[HSE06] CaFe₂AsP (space group I4mm): computed band gap = 0.00 eV
[HSEsol] magnesium aluminum oxide spinel: computed band gap = 7.26 eV
[HSE06] tantalum tetratelluride (space group P4/ncc): computed band gap = 0.00 eV [experiment: TaTe4 (P4/mcc): band gap = 0 eV (metallic, no gap)]
[HISS] TaNiCu₄ (space group F4̄3m): computed band gap = 0.00 eV
[HSE06] ScGaN₂ (space group P3m1): computed band gap = 3.71 eV
[r2SCAN+SOC] TaRh (space group Pmma): computed band gap = 0.00 eV [experiment: TaRh (phase not stated): band gap = 0 eV (a metal, no gap)]
[HSE06] CaPt₃Ti₄O₁₂ (space group Im3̄): computed band gap = 1.89 eV
[LDA] MgCdSe₂ (space group I4̄2d): computed band gap = 1.47 eV
[HSE06] C₁₁H₁₁ClN₂O₃ (space group P1̄): computed band gap = 3.80 eV
[HISS] Ir₂AuZn₃ (space group P4/mmm): computed band gap = 0.00 eV
[HSE06] Ge₂TeS₂ (space group Cc): computed band gap = 1.90 eV
[HSE06] Li₂ZrWN₄ (space group Pmn2₁): computed band gap = 3.17 eV
[rVV10] C₂ZnN₂ (space group I4̄2d), at 12 GPa: computed band gap = 4.02 eV
[HSE12s] CdZn₂As₂ (space group R3̄m): computed band gap = 0.00 eV
[HSE06] P3-type NaVS₂: computed band gap = 1.63 eV
[HSE06] NiSc₂B₄O₁₀ (space group P2₁/c): computed band gap = 5.14 eV
[HSE06] Na3TeF (space group Pm-3m): computed band gap = 3.19 eV
[HSE06] La₃Pd₂O₇ (space group I4/mmm): computed band gap = 0.00 eV
[LDA] gadolinium hexaboride (space group Pm3̄m): computed band gap = 0.00 eV
[BEEF-vdW] MgZr4Ag (space group P4/mmm), on the lattice of MgZr4Cu: computed band gap = 0.00 eV
[MS-B86bl] MgTi2O4 (space group Cmcm): computed band gap = 0.00 eV
[r²SCAN] YInV₂O₈ (space group I4̄m2): computed band gap = 3.07 eV
[PBEsol] NbReS2Te2 (space group Imm2), (110) surface, 10.2 Å film: computed band gap = 0.00 eV
[HSE06] Ru2CuAl3 (space group Cmmm): computed band gap = 0.00 eV